DFT results

Ta5Sc (C2/m, no. 12) / PBEsol / volume 18.4 Å³ per atom
skutterudite Ru4CeSb12 / r2SCAN / volume 23.9 Å³ per atom
ordered Mn3In0.5Ga0.5C (Fm-3m, no. 225), +1% axial strain in the [001] direction / r2SCAN / volume 13.1 Å³ per atom
Sc3ZrC2Sb2 (P3m1) / r2SCAN / volume 18.0 Å³ per atom
Pb2OFI (Cmme, no. 67) / HSE06 / volume 24.3 Å³ per atom
Pd3Ru (Pm-3m, no. 221) / HSE06 / volume 14.4 Å³ per atom
AlCoFe2C (P4/mmm, no. 123) / PET-OMat-S (machine-learned potential) / volume 10.4 Å³ per atom
Ti3VFe4Sb4 (P-43m) / r2SCAN / volume 17.7 Å³ per atom
RuNiKCl6 (P312, no. 149) / r2SCAN+U+rVV10 / volume 25.2 Å³ per atom
C15H14BrN3O2S (P-1, no. 2) / r2SCAN+rVV10 / volume 10.3 Å³ per atom
Pt8LaSrB2 (P6/mmm, no. 191) / r2SCAN / volume 16.6 Å³ per atom
TaTiYO6 (P4_2nm, no. 102) / r2SCAN / volume 12.2 Å³ per atom
GaNaGeSe4 (I-4, no. 82) / r2SCAN / volume 28.0 Å³ per atom
RuFe2Nb9 (C2/m, no. 12), (001) in-plane biaxial strain of +1% / HSE06 / volume 16.2 Å³ per atom
ordered C2Ge1.5Si1.5 (Imm2, no. 44) / GFN1-xTB (tight binding) / volume 14.6 Å³ per atom
Mo2O3 (R-3c, no. 167), -1% axial strain in the [11-20] direction / PET-MAD-S 1.6 (machine-learned potential) / volume 10.4 Å³ per atom
Ag5Au6 (C2/m) / r2SCAN / volume 18.1 Å³ per atom
AlAgS2 (R3m, no. 160) / PET-MAD-S 1.6 (machine-learned potential) / volume 18.4 Å³ per atom [observed: AlAgS2 (P3m1): volume 18.14 Å³/atom (diffraction)]
C16H24Cl2N2O4 (P-1, no. 2), (001) in-plane biaxial strain of +2% / r2SCAN+D3(BJ) / volume 8.6 Å³ per atom [observed: unstrained C16H24Cl2N2O4 (P-1): volume 8.71 Å³/atom (100 K, diffraction)]
ScSe (P6_3mc, no. 186) / MS-PBEl / volume 27.9 Å³ per atom [observed: ScSe (Fm-3m): volume 20.09 Å³/atom (diffraction)]
GeF2 (P2_12_12_1, no. 19) / r2SCAN+rVV10 / volume 15.2 Å³ per atom [observed: volume 16.73 Å³/atom (diffraction)]
SbS (P-3m1, no. 164), (0001) in-plane biaxial strain of -1% / PBEsol+D3 (remark: doubtful: it relaxed to a cell whose proportions differ from the given one's by over 8%) / volume 23.7 Å³ per atom
CrCuTeO6 (P4_2nm, no. 102) / r2SCAN+U / volume 10.3 Å³ per atom
TaW2Mo2 (I4/mmm) / r2SCAN+SOC / volume 16.2 Å³ per atom
ordered Mg0.5Cd0.5Sc4Zr (I4/mmm, no. 139) / vdW-DF2 / volume 24.3 Å³ per atom
C9H13F6N2O2PRu (P1, no. 1) / r2SCAN+rVV10 / volume 9.3 Å³ per atom
Ga3Se2S (P3m1) / HSE06+D3(BJ) / volume 22.5 Å³ per atom
TiHf2S2Se4 (P3m1, no. 156), (0001) in-plane biaxial strain of -3% / r2SCAN+D3(BJ) / volume 22.1 Å³ per atom
V2Bi4O11 (P1, no. 1) / r2SCAN / volume 17.6 Å³ per atom
Co5Fe2 (P-1, no. 2) / r2SCAN / volume 11.2 Å³ per atom
Mo2TiSi3Ge3 (C2, no. 5), +1.2% axial strain in the [010] direction / r2SCAN / volume 14.5 Å³ per atom
Sc3TiO (Pm-3m) / HSE06 (remark: not the ground state) / volume 18.0 Å³ per atom